DFT results

Task: estimate the DFT-r2SCAN result for YScIn2N4 (space group No. 166) (uniaxial [0001] strain of +1.6%).
Answer: calculated lowest direct band-gap energy E_dir 2.226 eV

Q: What does r2SCAN+rVV10 give for C8H14 (space group P21/c)?
A: The effective mass of electrons is 2.50 m0.

Q: What does r2SCAN+rVV10 give for amorphous Se0.9Ag0.1 (remark: a learned potential made the glass)?
A: The mass density ρm is 4.84 g/cm³.

Task: estimate the DFT-r2SCAN result for Mg2Ta2O5 (space group C2/m).
Answer: crystallographic density Dx 8.20 g/cm³, energy relative to competing phases 69 meV atom⁻¹ and cohesive energy Ec 6.49 eV per atom

Task: estimate the DFT-r2SCAN result for SiO2 (space group C2/c).
Answer: hole mass along the b-axis 3.2 m0, m* of holes at 18° from the a-axis 3.2 m0 and hole effective mass at 18 degrees from the direction perpendicular to the ab plane 9.4 m0

Q: What does DFT-r2SCAN give for La2Zn2N3 (space group No. 12)?
A: The formation enthalpy is -0.9 eV per atom.

Task: estimate the DFT-HSE06 result for Ba12V4O19 (space group No. 12).
Answer: calculated Eg (one spin channel) 4.17 eV

Q: What does DFT-r2SCAN give for Ag2SiO5 (space group No. 1)?
A: The formation enthalpy is -1.2 eV per atom.

Task: estimate the rev-vdW-DF2 result for BaSrIn2N2 (space group No. 74).
Answer: density of states within about 0.4 eV of the Fermi energy 0.217 states/eV per atom and energy relative to the composition-weighted average of SrInN and BaInN in their P4/nmm forms 20.45 meV atom⁻¹

Q: What does DFT-PBEsol give for ordered In0.625Al0.375Sb (space group No. 8)?
A: The lowest zone-centre optic mode frequency (negative when imaginary) is 28.93 cm⁻¹.

In experiments on OsP2 (Pnnm), the formation enthalpy is -33 kcal/mol (298 K).
Q: What does DFT (LDA) give for marcasite-type osmium diphosphide?
A: The formation enthalpy is -0.6 eV per atom.

Q: What does DFT-r2SCAN give for Ti3Ru4Ge (space group No. 47)?
A: The plasma frequency ωp is 2.37 eV, the root-mean-square Fermi velocity is 4.68 ×10⁵ m/s, the electrical resistivity times electron MFP is 43.0 ×10⁻¹⁶ Ω m², the ωp,min is 1.96 eV, the highest plasma frequency ωp in any direction is 2.93 eV and the ρ × λ (best axis) is 29.6 ×10⁻¹⁶ Ω m².

Q: What does r2SCAN with HSE06 band edges give for the H_i defect in K3MnCrO8 (space group No. 160) (remark: further charges may be stable; Its formation energy is below zero at every Fermi level, so either the crystal takes up this defect in bulk, or a competing phase that would limit it isn't listed)?
A: The zero-phonon transition energy for hole capture by the q = 0 defect is 0.78 eV, the Franck-Condon shift dFC for capture of a hole by a center of charge 0 is 0.69 eV, the mean phonon energy Eph for capture of a hole by the 0 charge state is 78 meV, the lower limit of the Huang-Rhys parameter for hole capture at q = 0 is 8.8 and the classical activation energy for non-radiative capture of a hole by the defect with charge 0 is 0.00 eV.

In the lab, GaPO4 (P3121) shows a volume of 12.74 Å³/atom (293 K, diffraction).
Q: What does DFT-r2SCAN give for CrVO4-type gallium phosphate?
A: The volume per atom is 10 Å³/atom.

Experiment gives YB2 (P6/mmm) a volume of 12.12 Å³/atom (diffraction).
Task: estimate the optB88-vdW result for AlB2-type yttrium diboride.
Answer: volume per atom 12 Å³/atom

Q: What does DFT-PBEsol give for TaRu3Si2 (space group No. 123)?
A: The B0 is 277 GPa.

Task: estimate the DFT-r2SCAN result for Pd5GaP (space group No. 123).
Answer: ρλ product along the least favorable axis 42.9 ×10⁻¹⁶ Ω m²

Q: What does r2SCAN+U give for Mn3O2F4 (space group No. 31)?
A: The hull distance is 44 meV atom⁻¹ and the crystallographic density Dx is 4.34 g/cm³.

Q: What does r2SCAN+rVV10 give for Ti2AlN (0001) deposited on Bi (0001)?
A: The work of separation W_sep is 1.72 J/m2, the smallest cross-interface atomic separation is 2.73 angstrom and the contact potential difference Φ(film) − Φ(substrate) is 0.75 eV.

Q: What does r2SCAN with spin–orbit coupling give for holes in BaMgO2 (space group No. 129)?
A: The Seebeck coefficient at 900 K and a carrier concentration of 1e+18 cm⁻³ is 859 μV/K, the Seebeck coefficient at 900 K and a carrier concentration of 1e+19 cm⁻³ is 660 μV/K, the Seebeck coefficient at 900 K and a carrier concentration of 1e+20 cm⁻³ is 462 μV/K and the Seebeck coefficient at 900 K and a carrier concentration of 1e+21 cm⁻³ is 263 μV/K.

Task: estimate the HSE03 result for Hf4N (space group No. 221) (uniaxial [001] strain of -1.5%).
Answer: lowest zone-centre optic mode frequency (negative when imaginary) 90.68 cm⁻¹

Task: estimate the DFT-r2SCAN result for TiTaN3 (space group No. 63).
Answer: formation enthalpy -1.3 eV per atom

Task: estimate the DFT-r2SCAN result for Sc2ZrRh3 (space group No. 123).
Answer: ρλ product along the least favorable axis 11.8 ×10⁻¹⁶ Ω m²

Task: estimate the r2SCAN+U result for Na2PuBr2Cl4 (space group C2/m).
Answer: net spin moment 0.4 μ_B/atom

Q: What does r2SCAN+U give for SrMo2O2(P2O7)2 (space group No. 14)?
A: The B0 is 79 GPa.

Q: What does DFT-r2SCAN give for amorphous Ni8Ta33Ti59 (remark: a learned potential made the glass; some cells are partly ordered)?
A: The specific heat capacity in the harmonic approximation at 100 K is 0.173 J/(g K), the specific heat capacity in the harmonic approximation at 150 K is 0.216 J/(g K), the specific heat capacity in the harmonic approximation at 200 K is 0.237 J/(g K), the specific heat capacity in the harmonic approximation at 250 K is 0.248 J/(g K), the specific heat capacity in the harmonic approximation at 300 K is 0.254 J/(g K) and the specific heat capacity in the harmonic approximation at 400 K is 0.260 J/(g K).

Q: What does r2SCAN with spin–orbit coupling give for Pb7Br2F12 (space group No. 174)?
A: The valence-band spin splitting is 0.00 meV and the conduction band spin-splitting energy is 260 meV.

Q: What does DFT-r2SCAN give for NdPtSb (space group No. 186) (remark: metallic, and in good metals electrons carry most of the heat)?
A: The bulk/shear modulus ratio is 2.47, the longitudinal wave velocity is 3.76 km s⁻¹, the speed of sound (transverse waves) is 1.93 km s⁻¹, the vm is 2.16 km s⁻¹, the Debye characteristic temperature is 222 K and the lower limit of lattice thermal conductivity is 0.50 W/(m·K).

Task: estimate the DFT-r2SCAN result for Co2AuSn4 (space group No. 166).
Answer: wavelength of the dip in reflectivity 670 nm and minimum reflectance of the dip 51 %

Q: What does DFT-r2SCAN give for YCu6O8Br (space group No. 225)?
A: The lightness (L*) is 58, the CIE a* is 0.00, the CIELAB b* (+ yellow, − blue) is -1 and the C*ab is 1.

Task: estimate the r2SCAN+rVV10 result for C12H13Cl3N4O (space group P-1).
Answer: effective mass of electrons 6.60 m0

Q: What does HSE06 with spin–orbit coupling give for holes in BaMg2P2 (space group P-3m1)?
A: The Seebeck coefficient at 300 K and a carrier concentration of 1e+18 cm⁻³ is 542 μV/K, the Seebeck coefficient at 300 K and a carrier concentration of 1e+19 cm⁻³ is 348 μV/K, the Seebeck coefficient at 300 K and a carrier concentration of 1e+20 cm⁻³ is 176 μV/K and the Seebeck coefficient at 300 K and a carrier concentration of 1e+21 cm⁻³ is 61 μV/K.